DFT results

DFT (r2SCAN) predicts that Ca2YNpO6 (R3) has a Np-site μ$_{spin}$ magnitude (incl. SOC) of 1.69 μ_B and a total spin magnetic moment with spin-orbit coupling of 1.88 μB per formula unit.
DFT (r2SCAN) gives a NbRh(001) slab (P2/m) (NbRh termination above NbRh) an outward displacement of the outermost Nb atoms relative to the slab centre of -0.10 Å and an outward displacement of the outermost Rh atoms relative to the slab centre of -0.06 Å.
DFT (r2SCAN) predicts that TiNbSi (P$\bar{6}$2m) has a number of 3d electrons per titanium atom in filled states of 2.9, a DOS-weighted average of E − E$_F$ over occupied Ti 3d states of -2.13 eV, a number of 4d electrons per niobium atom in filled states of 4.4, a DOS-weighted average of E − E$_F$ over occupied Nb 4d states of -2.37 eV, a number of 3p electrons per silicon atom in filled states of 3.0 and a DOS-weighted average of E − E$_F$ over occupied Si 3p states of -3.53 eV.
DFT (r2SCAN) predicts that CuS$_3$O$_9$ (Cc) has an average phonon frequency of the Cu atoms of 186 cm-1, an average phonon frequency of the S atoms of 571 cm-1 and an average phonon frequency of the O atoms of 492 cm-1.
ensemble Monte Carlo (on r2SCAN's valleys corrected by HSE06) predicts that Ga$_4$GeSb$_2$Te (I$\bar{4}$2m) (bands: hse06, direction: fastest, kelvin: 300, field: 100, length: 50) has a peak drift velocity v$_p$ of electrons of 1.06 10⁷ cm/s, a field E at which electron v$_d$ reaches 90% of v$_{max}$ of 3.6 kV/cm, an electron velocity roll-off from the peak field E$_p$ to 2E_p of 18 %, an electron drift velocity at 100 kV/cm of 0.47 10⁷ cm/s, an average electron energy at 100 kV/cm of 0.814 eV and an electron v$_{avg}$ from x = 0 to 50 nm under an applied field of 100 kV/cm of 3.84 10⁷ cm/s.
DFT (r2SCAN) predicts that Pd$_3$In (P6$_3$/mmc) has a B$_0$ of 160 GPa.
DFT (r2SCAN) gives a TlAgPbAs$_2$S$_5$(111) slab (P$\bar{1}$) a r2SCAN molecular adsorption energy of N$_2$ of -0.07 eV.
DFT (r2SCAN) predicts that the (150) surface of Ta3B4 (Immm) has a vacuum work function of 4.59 eV.
r2SCAN+U predicts that Cu$_3$WO$_5$ (Amm2) has a net spin moment of 0.00 μ_B/atom.
DFT (r2SCAN) predicts that Ba2CuIrO6 (I4/m) has a 298 K rms displacement ⟨u_c²⟩^(1/2) of barium atoms of 0.089 Å, a root mean square atomic displacement (Ba, ⊥ c, 298 K) of 0.077 Å, a 298 K rms displacement ⟨u_c²⟩^(1/2) of copper atoms of 0.108 Å, a root mean square atomic displacement (Cu, ⊥ c, 298 K) of 0.066 Å, a 298 K rms displacement ⟨u_c²⟩^(1/2) of iridium atoms of 0.063 Å and a root mean square atomic displacement (Ir, ⊥ c, 298 K) of 0.056 Å.
DFT (r2SCAN) predicts that L21 AgAuZn$_2$ (remark: metallic, and in good metals electrons carry most of the heat) has a Wiedemann–Franz electronic thermal conductivity at 300 K of 110 W/mK, a B/G ratio of 4.60, a speed of longitudinal sound waves of 3.70 km s⁻¹, a v$_t$ of 1.52 km s⁻¹, a Debye sound velocity v$_D$ of 1.72 km s⁻¹, a Θ$_D$ of 205 K and a κ$_{min}$ of 0.60 W/mK.
r2SCAN+rVV10 predicts that Hg$_2$Cd$_2$GeS$_6$ (Cc) has a net spin moment of 0.00 μ_B/atom.
r2SCAN+SOC predicts that HgGeWO6 (P312) has a valence-band spin splitting of 24 meV and a conduction-band spin splitting of 180 meV.
DFT (r2SCAN) gives RbAu(IO$_3$)$_4$ (C2) a conduction-band Fröhlich electron–phonon coupling constant of 7.84, a Fröhlich electron-phonon coupling parameter for holes of 7.06 and an effective LO phonon energy ħω_LO of 38 meV.
r2SCAN+rVV10 predicts that cubic Pt(111) grown on rhombohedral Sb$_2$TeSe$_2$(0001) (remark: this method failed a lab check: work of separation) has an interface separation energy of 1.45 J m-2.
SOGGA11 gives Ga$_2$NP (P3m1) (on the lattice of Ga2NAs) a lowest zone-center optical phonon frequency (negative if imaginary) of 13.97 cm-1.
DFT (r2SCAN) gives Ho2Al (Pnma) a zz component of the Al electric-field-gradient tensor in its principal axis system of -1.00 ×10²¹ V/m², an asymmetry parameter η of the Al EFG tensor of 0.53, a magnitude of C$_Q$(Al) of 3.54 MHz and a highest pure quadrupole resonance frequency of aluminum of 1.01 MHz.
rev-vdW-DF2 predicts that ZrSi2 (Cmcm) has a calculated band gap of 0.00 eV. Measurements on it find a band gap of 0 eV (metallic, no gap).
r2SCAN+rVV10 gives C$_4$H$_5$FO$_2$ (P2$_1$/c) a volume of 9.2 Å^3/atom. In the lab, it shows a volume of 10.01 Å³/atom (150 K, diffraction).
MACE-MPA-0 (machine-learned potential) predicts that Mn$_2$Co$_4$SiGe (P4/mmm) (1 + 1 superlattice) has a Hill shear modulus of 94.86 GPa, a VRH-averaged elastic modulus E of 244.8 GPa, a VRH Poisson's ratio of 0.290, a longitudinal sound velocity v$_l$ (polycrystalline) of 6.285 km s⁻¹, a S-wave velocity of the polycrystalline material of 3.417 km s⁻¹ and a θ$_D$ from elastic constants of 504.2 K.
r2SCAN shifted to the HSE06 gap gives Na$_2$CoAgH$_6$ (P$\bar{3}$m1) a photon energy at which the direct absorption coefficient reaches 1 μm⁻¹ of 3.21 eV, a calculated excess of the optical onset over the energy gap of 0.44 eV, a photon energy at which the direct absorption coefficient reaches 10 μm⁻¹ of 4.09 eV, a coefficient of direct absorption for 589 nm light of 0.00 per μm and an ideal solar conversion efficiency of a 0.5 micron thick PV cell without phonon-assisted absorption of 2.6 %.
r2SCAN+rVV10 predicts that C2H10CeCl3O3 (P-1) has a B/G ratio of 3.01, a speed of longitudinal sound waves of 3.52 km s⁻¹, a v$_t$ of 1.69 km s⁻¹, a Debye sound velocity v$_D$ of 1.90 km s⁻¹, a Θ$_D$ of 250 K and a κ$_{min}$ of 0.75 W/mK.
DFT (r2SCAN) predicts that Sr$_2$ScRhO$_6$ (Fm$\bar{3}$m) has an average Sr Bader charge of 1.64 e, an average Sc Bader charge of 2.06 e, an average Rh Bader charge of 1.87 e and an average O Bader charge of -1.20 e.
r2SCAN+rVV10 gives La$_4$SiPS$_2$ (P2/m) a d$_{NN}$(La–P) of 2.99 Å, a d$_{NN}$(La–Si) of 2.99 Å and a d$_{NN}$(La–S) of 3.02 Å.